Within PBEsol, RbH2OF (Pnma) is found to have a lattice parameter along the a axis of 7.915 angstrom, a lattice constant b of 4.148 angstrom, a lattice constant c of 8.417 angstrom, a ρ_calc of 2.944 g cm⁻³, a mean nearest-neighbor separation of 1.484 angstrom and a closest atom–atom distance of 1.006 angstrom. Cr3Si-type Mo3Al was studied in PBE0, where its lattice parameter along the a axis equals 4.921 angstrom. Experiment gives it a = 4.96 Å (cP8). chalcopyrite ZnSiP2 (at 5 GPa) was studied in r2SCAN, where its lattice parameter along the a axis equals 5.290 angstrom, its lattice constant c equals 10.31 angstrom, its ρ_calc equals 3.579 g cm⁻³, its mean nearest-neighbor separation equals 2.249 angstrom, its smallest first-neighbour distance of zinc equals 2.319 angstrom and its maximum first-shell Zn–neighbour separation r_max equals 2.319 angstrom. When ZnSiP2 (I-42d) at ambient pressure is measured, the density is 3.39 g/cm³ (X-ray). When ZnSiP2 (chalcopyrite, I-42d) at ambient pressure is measured, a = 5.4, c = 10.441 Å (298 K). CsTmCdTe3 (Cmcm) was studied in PBEsol, where its lattice parameter along the a axis equals 4.413 angstrom, its lattice constant b equals 16.792 angstrom and its lattice constant c equals 11.545 angstrom. Experimentally, CsTmCdTe3 (Cmcm) has a = 4.457, b = 16.824, c = 11.696 Å (293 K, diffraction, on the paper's own axes). Within HSE06+D3, NaYbP2S6 (P-1) is found to have a lattice parameter along the a axis of 6.704 angstrom, a lattice constant b of 6.913 angstrom, a lattice constant c of 8.959 angstrom, a lattice angle α of 87.74 deg, a ∠(a, c) of 87.61 deg and a lattice angle γ of 88.24 deg. Mn2Fe2PtNi3 (I4mm) was studied in PBEsol, where its lattice parameter along the a axis equals 3.549 angstrom, its lattice constant c equals 14.42 angstrom, its ρ_calc equals 10.84 g cm⁻³ and its mean nearest-neighbor separation equals 2.487 angstrom. Within r2SCAN, Cu2PS4 (I-42m) is found to have a lattice parameter along the a axis of 5.488 angstrom and a lattice constant c of 9.022 angstrom. Ba2Ag2Te2Se (C2/m) was studied in HSE06, where its lattice parameter along the a axis equals 15.35 angstrom, its lattice constant b equals 4.787 angstrom, its lattice constant c equals 7.042 angstrom, its ρ_calc equals 5.585 g cm⁻³, its mean nearest-neighbor separation equals 2.869 angstrom and its β angle of the conventional unit cell equals 108.6 deg. Within r2SCAN, Co substituting for Pd (3-fold site) in Sr2Pd4As3 (I-4m2) (1 in 20) is found to have a lattice parameter along the a axis of 4.313 angstrom, a lattice constant c of 19.98 angstrom, a ⟨dNN⟩ (dopant site, 3-fold coordination) of 2.242 angstrom and a change in average atomic volume of -0.889 %. Within r2SCAN, Sc2ZrPdCu2Al3 (Amm2) is found to have a lattice parameter along the a axis of 3.852 angstrom, a lattice constant b of 11.75 angstrom, a lattice constant c of 6.753 angstrom, a ρ_calc of 5.385 g cm⁻³ and a mean nearest-neighbor separation of 2.641 angstrom. Within r2SCAN, Ir2Rh3Pt2 (C2/m) is found to have a lattice parameter along the a axis of 8.620 angstrom, a lattice constant b of 3.850 angstrom, a lattice constant c of 6.088 angstrom, a ρ_calc of 17.99 g cm⁻³, a mean nearest-neighbor separation of 2.694 angstrom and a β angle of the conventional unit cell of 98.24 deg. α-BeH2 (Ibam) was studied in PBE, where its lattice parameter along the a axis equals 4.140 angstrom, its lattice constant b equals 8.973 angstrom and its lattice constant c equals 7.649 angstrom. When it is measured, a = 4.16, b = 9.082, c = 7.707 Å (diffraction, on the paper's own axes).